formula, symmetry, system, functional, result, measured
fluorite-type CoSi2, Fm-3m, spin-orbit: if heavy, r2SCAN with the coupling to phonons, Sommerfeld constant from r2SCAN with any spin-orbit coupling correction included 3.15 mJ/(mol K²), Sommerfeld coefficient = 3.69 mJ/(mol K²) (low-temperature specific heat)
hexagonal WC, -, -, "Eliashberg theory (on r2SCAN's linear response, with PBEsol's spin-orbit correction)", "Sommerfeld constant from r2SCAN with any spin-orbit coupling correction included 0.75 mJ/(mol K²); superconducting transition temperature from anisotropic Eliashberg theory in r2SCAN, including any correction for spin-orbit coupling 0.0 K; λ 0.16; Tc (isotropic Migdal–Eliashberg) 0.0 K; λ⟨ω²⟩ (r2SCAN, with any SOC correction) 547 meV²; r2SCAN logarithmically averaged phonon energy ħω_log, with the spin-orbit coupling correction if any 42.8 meV", "Sommerfeld coefficient = 0.79 mJ/(mol K²); WC (B1, Fm-3m): superconducting temperature = 10 K (composition approximate)"
Ti2GeC MAX phase, -, spin-orbit: if heavy, r2SCAN with the coupling to phonons, Sommerfeld constant from r2SCAN with any spin-orbit coupling correction included 5.43 mJ/(mol K²), "Sommerfeld coefficient = 4.8 mJ/(mol K²) (at low temperatures, from the heat capacity)"
orthorhombic molybdenum carbide (Mo2C), Pbcn, spin-orbit: if heavy, r2SCAN with the coupling to phonons, Sommerfeld constant from r2SCAN with any spin-orbit coupling correction included 6.40 mJ/(mol K²), "Sommerfeld coefficient = 6.81 mJ/(mol K²) (α-Mo2C, orthorhombic, carbon ordered)"
cubic Ta, Im-3m, -, "Eliashberg theory (on r2SCAN's linear response, with PBEsol's spin-orbit correction)", "Sommerfeld constant from r2SCAN with any spin-orbit coupling correction included 5.96 mJ/(mol K²); superconducting transition temperature from anisotropic Eliashberg theory in r2SCAN, including any correction for spin-orbit coupling 8.9 K; λ 1.02; isotropic Eliashberg Tc (r2SCAN, SOC-corrected where applicable) 8.6 K; relative width of the superconducting gap distribution on the Fermi surface in r2SCAN, with any spin-orbit coupling correction 27 %; London magnetic penetration depth of the defect-free crystal (r2SCAN plus any SOC correction) 32 nm", "Sommerfeld coefficient = 5.9 mJ/(mol K²) (bcc), electron–phonon coupling constant = 0.78 (inversion of superconducting tunnelling spectra)"
hexagonal VB2, -, -, r2SCAN with the coupling to phonons, Sommerfeld constant from r2SCAN with any spin-orbit coupling correction included 3.79 mJ/(mol K²), Sommerfeld coefficient = 4.83 mJ/(mol K²)
beta-Sn, -, -, "Eliashberg theory (on r2SCAN's linear response, with PBEsol's spin-orbit correction)", "Sommerfeld constant from r2SCAN with any spin-orbit coupling correction included 1.86 mJ/(mol K²); superconducting transition temperature from anisotropic Eliashberg theory in r2SCAN, including any correction for spin-orbit coupling 3.7 K; λ 0.79; Tc (isotropic Migdal–Eliashberg) 3.5 K; relative width of the superconducting gap distribution on the Fermi surface in r2SCAN, with any spin-orbit coupling correction 53 %; London magnetic penetration depth of the defect-free crystal (r2SCAN plus any SOC correction) 30 nm", "Sommerfeld coefficient = 1.78 mJ/(mol K²) (from the heat capacity), electron–phonon coupling constant = 0.6 (by McMillan's formula), superconducting temperature = 3.72 K"
Ti3Cu2, I4/mmm, -, r2SCAN with the coupling to phonons, Sommerfeld constant from r2SCAN with any spin-orbit coupling correction included 44.55 mJ/(mol K²), "Cu0.4Ti0.6 (alloy, amorphous): Sommerfeld coefficient = 4.79 mJ/(mol K²) (melt-spun ribbon, pulse calorimetry)"
α-Nb2C, Pnma, -, r2SCAN with the coupling to phonons, Sommerfeld constant from r2SCAN with any spin-orbit coupling correction included 1.63 mJ/(mol K²), "NbC0.5 (alloy, orthorhombic): Sommerfeld coefficient = 0.839 mJ/(mol K²)"
LaIrSi, P213, -, "Eliashberg theory (on r2SCAN's linear response, with PBEsol's spin-orbit correction)", "Sommerfeld constant from r2SCAN with any spin-orbit coupling correction included 3.16 mJ/(mol K²); superconducting transition temperature from anisotropic Eliashberg theory in r2SCAN, including any correction for spin-orbit coupling 0.0 K; λ 0.36; Tc (isotropic Migdal–Eliashberg) 0.0 K; λ⟨ω²⟩ (r2SCAN, with any SOC correction) 129 meV²; r2SCAN logarithmically averaged phonon energy ħω_log, with the spin-orbit coupling correction if any 11.5 meV", "Sommerfeld coefficient = 2.799 mJ/(mol K²) (at a low temperature, from the heat capacity, on a polycrystal), superconducting temperature = 2.3 K (LaIrSi (ZrOS) type)"
tetragonal YB2C2, P4/mbm, spin-orbit: if heavy, r2SCAN with the coupling to phonons, Sommerfeld constant from r2SCAN with any spin-orbit coupling correction included 3.16 mJ/(mol K²), "Sommerfeld coefficient = 3.15 mJ/(mol K²) (below 1.6 K, by heat capacity, on a textured polycrystal)"
C40 NbSi2, P6222, -, r2SCAN with the coupling to phonons, Sommerfeld constant from r2SCAN with any spin-orbit coupling correction included 3.14 mJ/(mol K²), Sommerfeld coefficient = 3.45 mJ/(mol K²) (low-temperature specific heat)
Nb, -, -, r2SCAN with the coupling to phonons, Sommerfeld constant from r2SCAN with any spin-orbit coupling correction included 8.49 mJ/(mol K²), Sommerfeld coefficient = 7.66 mJ/(mol K²) (bcc)
LaRh3B2, P6/mmm, spin-orbit: if heavy, r2SCAN with the coupling to phonons, Sommerfeld constant from r2SCAN with any spin-orbit coupling correction included 12.67 mJ/(mol K²), "Sommerfeld coefficient = 11.82 mJ/(mol K²) (from the heat capacity, on a polycrystal)"
Mn5Si3-type Zr5Si3, P63/mcm, -, r2SCAN with the coupling to phonons, Sommerfeld constant from r2SCAN with any spin-orbit coupling correction included 8.32 mJ/(mol K²), Sommerfeld coefficient = 23.36 mJ/(mol K²) (low-temperature specific heat)
FeSi, Pm-3m, -, r2SCAN with the coupling to phonons, Sommerfeld constant from r2SCAN with any spin-orbit coupling correction included 0.27 mJ/(mol K²), "FeSi (cubic, P213): Sommerfeld coefficient = 5.1 mJ/(mol K²) (linear term below 0.1 K, from defect-induced carriers)"